Computed values

| Compound | Space group | System | Method | Result |
|---|---|---|---|---|
| Sn2AgMgLa | I-4m2 | - | r2SCAN | number of 5s electrons per tin atom in filled states 1.5; Sn 5s-band center vs. EF (occupied states) -7.98 eV; number of 5p electrons per tin atom in filled states 3.3; Sn 5p-band center vs. EF (occupied states) -2.82 eV |
| In3AuCu | P2/m | - | MACE-MPA-0 (machine-learned potential) | bulk modulus B 52 GPa |
| ZnCd2Se3 | Imm2 | Fe-for-Zn substitution | r2SCAN+rVV10 with HSE06 band edges | E_ZPL (electron capture, initial charge +1) 0.95 eV; structural relaxation energy after a defect of charge +1 captures an electron 0.21 eV; mean phonon energy Eph for capture of an electron by the +1 charge state 23 meV; lower bound on the Huang–Rhys factor S for electron capture in charge state +1 9.4; configuration-coordinate crossing-point barrier for electron capture by the +1 charge state 0.65 eV; emission peak energy for radiative electron capture in charge state +1 0.74 eV |
| BiMnRbCl6 | P312 | - | r2SCAN0 | calculated bandgap energy 5.7 eV |
| TiFeMgO4 | P41 | - | r2SCAN+U | main component Vzz of the EFG tensor at Ti 1.31 ×10²¹ V/m²; titanium electric field gradient (EFG) asymmetry parameter 0.60; magnitude of e²qQ/h at the Ti site 7.80 MHz; highest NQR transition frequency for Ti 1.61 MHz |
| Cu2VO5H | P212121 | - | HSE06 | size of the largest magnetic moment inside any copper atomic sphere 0.77 μ_B |
| PdPS4 | P-1 | - | r2SCAN+rVV10 | shear modulus μ 7.1 GPa; Young's modulus 18.4 GPa; Poisson ratio 0.29; density 3.09 g/cc; inverse volume compressibility 12.7 GPa; universal anisotropy index A^U 5.3 |
| Cd4MgO5 | I-4 | - | r2SCAN+D4 | lowest zone-center optical phonon frequency (negative if imaginary) 79.19 cm^-1 |
| Ga4AgCuNi6 | I4/mmm | under biaxial strain of +3% in the (100) plane, other dimensions fixed | HSE06 | calculated bandgap energy 0.0 eV |
| Ti2PuNa3Te6 | C2/m | - | r2SCAN+rVV10 | electronic density of states N(EF) with SO coupling 0.35 per eV per atom |
| CrV3Se8 | R-3m | - | r2SCAN+rVV10 | magnetization M 0.0 μB per atom |
| ReWSrNaO8 | I-4 | ion: Mn2+ | a hybrid's calculation of manganese's light (HSE06 ΔSCF on r2SCAN+U's structure, scaled to measurement) | luminescence energy of divalent manganese 2.47 eV |